Calculated properties

Compound; Symmetry; System; Method; Remark; Result; lab value
RuO2; P42/mnm; +2% biaxial strain in the (001) plane; MACE-MPA-0 (machine-learned potential); -; "strain energy 5.962 meV per atom; average in-plane stress (tensile positive) 4.313 GPa"; -
rhombohedral NaLaTi2O6 (sodium lanthanum titanate); R32, #155; -; r2SCAN; -; "D_calc 5.10 g/cm^3; E_coh per atom 6.45 eV per atom"; -
triclinic ordered H3O5K0.75Li0.25S; P1, #1; -; r²SCAN+rVV10; -; net spin moment 0.00 Bohr magnetons per atom; -
trigonal Ca2YS3; P-3m1, #164; -; r2SCAN; -; "smallest eigenvalue of the plasma frequency tensor 1.59 eV; flat-surface solar absorptance 58 %; visible light transmittance of a film 200 nm thick 32 %"; -
tetragonal TiGeO4; I-4m2, #119; -; r²SCAN, for one domain at 0 K; -; absolute value of the piezoelectric charge constant d33 along the c axis 0.0 pC/N; -
Cs3PO3S; P21/m; -; G0W0 from r²SCAN, before the exciton; -; calculated QP gap Eg (G₀W₀, no e–h interaction) 5.49 eV; -
rhombohedral ErHCl; R-3m, #166; -; rev-vdW-DF2; 4f levels left out; "exfoliation energy per unit area 14.4 meV Å⁻²; ionisation energy of a free-standing layer 3.50 eV; calculated Eg(monolayer) − Eg(bulk) 0.00 eV; work function difference ΔΦ between the two faces of a free-standing layer 0.00 eV"; -
rock-salt BaTe; Fm-3m; -; r2SCAN; -; mean atomic volume 44.0 Å^3/atom; volume = 42.62 Å³/atom (diffraction)
Eu2GeSe4; P21; -; r²SCAN+rVV10; -; "D_calc 6.03 g/cm^3; energy above the convex hull of competing phases 15 meV per atom; E_coh per atom 4.27 eV per atom"; density = 5.86 g/cm³ (α, monoclinic, powder, 296 K, calculated from X-ray cell)
orthorhombic Re2AlB; Cmcm, #63; -; r2SCAN; -; mean atomic volume 11.9 Å^3/atom; -
cubic KIrBi; P2_13, #198; -; r2SCAN; -; mean atomic volume 31.7 Å^3/atom; -
Fr2TiF6; R-3m; -; HSE06; -; mean atomic volume 21.9 Å^3/atom; -
RbInZrBr6; R3; -; an independent-particle absorption spectrum (r²SCAN+rVV10, shifted to HSE06's gap); -; "birefringence at 589 nm 0.057; index of refraction at 589 nm 2.18; calculated absorption onset offset E_onset − Eg 0.18 eV"; -
full-Heusler Fe2TiSb; -; double counting: fixed, kelvin: 600; PBEsol+DMFT at 600 K with a fixed double counting, paramagnetic; -; "DMFT spectral gap in the paramagnetic state 0.0 eV; m*/m_band (DMFT) 2.6; linear specific-heat coefficient γ (DMFT, per f.u.) 55.0 mJ/(mol K²); largest long-time local moment (z component, paramagnetic DMFT) 0.8 μB; maximum instantaneous local moment along a single axis (DMFT) 1.81 μB"; -
12R-Cs2NaFeF6; -; -; r²SCAN+U; -; "D_calc 4.43 g/cm^3; energy above the convex hull of competing phases -36 meV per atom"; -
Rb2Sn2O3; R-3m; -; r²SCAN+rVV10; -; "D_calc 4.77 g/cm^3; energy above the convex hull of competing phases -53 meV per atom; E_coh per atom 4.04 eV per atom"; -
wurtzite boron phosphide; -; -; PBE; -; energy relative to zinc blende 11.19 meV per atom; -
trigonal HfZrTiN3; P3m1, #156; -; AM05; doubtful: it includes the strain energy of another functional's geometry; heat of formation -2.05 eV per atom; -
cubic ScCr2Ga; Fm-3m, #225; -; r²SCAN+rVV10; -; me* 0.71 mₑ; -
ReAlGe; I4mm; -; r2SCAN; -; "modulus of elasticity in shear 164 GPa; elastic modulus (E) 390 GPa"; -
cubic KBaBi4; F-43m, #216; -; r2SCAN; -; mean atomic volume 36.3 Å^3/atom; -
orthorhombic NaAuS; Cmcm, #63; -; r²SCAN+rVV10; -; low-frequency dielectric constant 14.2; -
tetragonal Ta3HfC4; I4/mmm, #139; -; rev-vdW-DF2; -; N(E) within ~0.2 eV of EF 0.287 states/eV per atom; -
tetragonal BaNi2P2; I4/mmm, #139; -; phonons alone in r²SCAN, at 300 K; -; electronic mean free path ℓ at T = 300 K calculated with r²SCAN 3.5 nm; -